When CrPS4 (chromium phosphorus tetrasulfide) (space group P-1, #2) is calculated with r2SCAN+rVV10, the E_form is -0.58 eV per atom.
When W3MoS8 (space group Imm2) (-1% biaxial strain in the (010) plane) is calculated with LDA, the mh* (harmonic average over directions) is 0.732 mₑ.
We ran r²SCAN on MgP2 (space group Cmce, #64) and found that its rms atomic displacement of magnesium per Cartesian direction at 298 K is 0.106 Å and its rms atomic displacement of phosphorus per Cartesian direction at 298 K is 0.090 Å.
We ran r2SCAN shifted to the HSE06 gap on chalcopyrite silver aluminum disulfide and found that its long-wavelength limit of the optical refractive index n∞ is 2.27, its high-frequency dielectric constant ε∞ is 5.13, its 589 nm refractive index is 2.36, its birefringence Δn at long wavelengths is 0.058, its Δn at 589 nm is 0.063 and its Abbe no. is 19. When it is measured, the refractive index is 2.3 (chalcopyrite).
We ran r2SCAN+rVV10 shifted to the HSE06 gap on C4H3N3 (space group Pc, #7) and found that its long-wavelength limit of the optical refractive index n∞ is 1.77, its high-frequency dielectric constant ε∞ is 3.13, its 589 nm refractive index is 1.81, its birefringence Δn at long wavelengths is 0.435, its Δn at 589 nm is 0.480 and its Abbe no. is 27.
We ran r2SCAN+U on CoMnP4O12 (space group C2/c, #15) and found that its Mn quadrupolar coupling magnitude is 12.9 MHz and its highest NQR transition frequency for Mn is 3.58 MHz.
When C12H14N2O6P2Zn (space group P-1, #2) is calculated with r2SCAN+rVV10 shifted to the HSE06 gap, the threshold energy for direct absorption of 1 per micrometer is 4.18 eV, the calculated absorption onset energy minus bandgap is 0.15 eV, the threshold energy for direct absorption of 10 per micrometer is 4.25 eV, the α at 589 nm (direct transitions only) is 0.00 per μm and the theoretical maximum power conversion efficiency of a 0.5 μm thick solar cell from direct absorption is 0.0 %.
When Zn2SnSiN4 (space group Pmn21, #31) is calculated with r²SCAN, the C11 is 332 GPa, the C12 is 126 GPa, the C13 is 93.8 GPa, the C22 is 304 GPa, the C23 is 98.2 GPa and the C33 is 361 GPa.
We ran r²SCAN on Y3AuIn2 (space group P4/mmm, #123) and found that its plasma frequency is 3.77 eV, its √⟨v_F²⟩ is 5.10 ×10⁵ m/s, its ρλ is 19.4 ×10⁻¹⁶ Ω m², its lowest free-carrier plasma energy is 3.73 eV, its largest principal plasma frequency is 3.83 eV and its product of resistivity and electron mean free path along the most favourable axis is 17.8 ×10⁻¹⁶ Ω m².
We ran r2SCAN with HSE06 band edges on interstitial Bi in CaBi2O4 (space group C2/c) (in the growth that favours it most) and found that its defect formation energy of the +2 charge state for EF at the valence band edge is -1.08 eV, its defect formation energy of the 0 charge state for EF at the valence band edge is 3.67 eV, its defect formation energy of the -1 charge state for EF at the valence band edge is 5.83 eV, its defect formation energy of the -2 charge state for EF at the valence band edge is 9.05 eV and its defect formation energy of the -3 charge state for EF at the valence band edge is 12.14 eV.
When Au5Pb (space group R32) is calculated with HSE06, the E_form is 0.02 eV per atom.
When YbTaO4 (space group C2/c) is calculated with r²SCAN, the convex hull distance ΔE_hull is 0.0 meV per atom, the cohesive energy (E_coh) is 6.92 eV per atom, the density is 9.74 g cm⁻³ and the ΔEf with SOC is -3.377 eV per atom.
When Al2Se3 (aluminium selenide) (space group Cc, #9) is calculated with r2SCAN and r2SCAN+rVV10, the high-frequency dielectric constant ε∞ is 5.50, the ionic contribution to the dielectric constant is 2.60, the real part of the refractive index is 2.35, the birefringence magnitude is 0.035, the normal-incidence reflectance below the band gap is 0.162 and the electronic polarisability is 17.7 Å³ per formula unit.
We ran r2SCAN+U on Ni2CoMn3(PO4)6 (space group P1, #1) and found that its elastic shear modulus is 48.7 GPa, its elastic modulus is 132 GPa, its negative ratio of transverse to axial strain is 0.35, its density is 3.64 g cm⁻³, its hydrostatic bulk modulus is 150 GPa and its AU is 1.9.
We ran r2SCAN+rVV10 on Mg2Ga2S5 (space group P-3m1, #164) (300 K) and found that its intragranular κ_lat along the a axis (grain size 100 nm) is 9.2 W/(m K), its intragranular κ_lat along the b axis (grain size 100 nm) is 9.2 W/(m K) and its lattice thermal conductivity along the c axis within a single 100 nm grain is 0.77 W/(m K).
When Sb-121 Moessbauer spectrometry of CeUSbN2 (space group I4mm, #107) is calculated with r²SCAN, the Sb Mössbauer isomer shift with respect to InSb is 0.23 mm/s, the electric quadrupole interaction parameter eQV_zz for antimony is 4.32 mm/s, the Sb-site Vzz is -9.86 ×10²¹ V/m² and the η of the EFG at Sb is 0.00.
When In3AlSe4 (space group P3m1, #156) is calculated with r²SCAN, the bulk modulus is 20 GPa.
We ran r2SCAN with HSE06 band edges on F on O's site in Ca3(BO3)2 (space group R-3c) (remark: further charges may be stable) and found that its ZPL position for hole capture by a center of charge -1 is 4.03 eV, its E_rel (h⁺ capture at q = -1) is 1.86 eV, its average phonon energy for hole capture in charge state -1 is 95 meV, its lower bound on the electron–phonon coupling strength (Huang–Rhys S) for hole capture at defect charge -1 is 19.6, its ΔEb (classical, nonradiative hole capture, q = -1) is 0.63 eV and its luminescence band maximum for radiative capture of a hole by the defect with charge -1 is 2.17 eV.
When Cs2PtI6 (cesium hexaiodoplatinate) (space group Fm-3m, #225) is calculated with HSE06, the calculated band gap is 1.52 eV. In the lab, it shows an optical gap of 1.3 eV (powder, UV-vis-NIR with integrating sphere).
We ran r²SCAN on BiOsWO7(0 0 1) surface (space group P21, #4) and found that its surface energy per unit area is 0.07 J/m2.
When Na3Pm3HfS8 (space group R-3m, #166) is calculated with r2SCAN+rVV10, the Hf quadrupolar coupling magnitude is 43.3 MHz and the highest NQR transition frequency for Hf is 9.27 MHz.
When MnFe2CoP2 (space group Pmc21, #26) is calculated with HSE06, the calculated band gap is 0.00 eV.
When a missing oxygen atom (VO) in Li2ScIO6 (space group R3, #146) (Wyck. 9b, frac. coords. 0.05 0.68 0.29) is calculated with DD-RSH-CAM (remark: further charges may be stable), the ε(2+/+) − Ev is 3.13 eV, the Ec − ε(2+/+) is 3.39 eV, the ε(+/0) − Ev is 3.37 eV and the Ec − ε(+/0) is 3.14 eV.
When La3RuSb (space group Pnma, #62) is calculated with r2SCAN+rVV10, the Ru-site Vzz is 10.4 ×10²¹ V/m², the η of the EFG at Ru is 0.87, the Ru quadrupolar coupling magnitude is 115 MHz, the highest NQR transition frequency for Ru is 31.2 MHz, the Sb-site Vzz is -1.33 ×10²¹ V/m² and the η of the EFG at Sb is 0.38.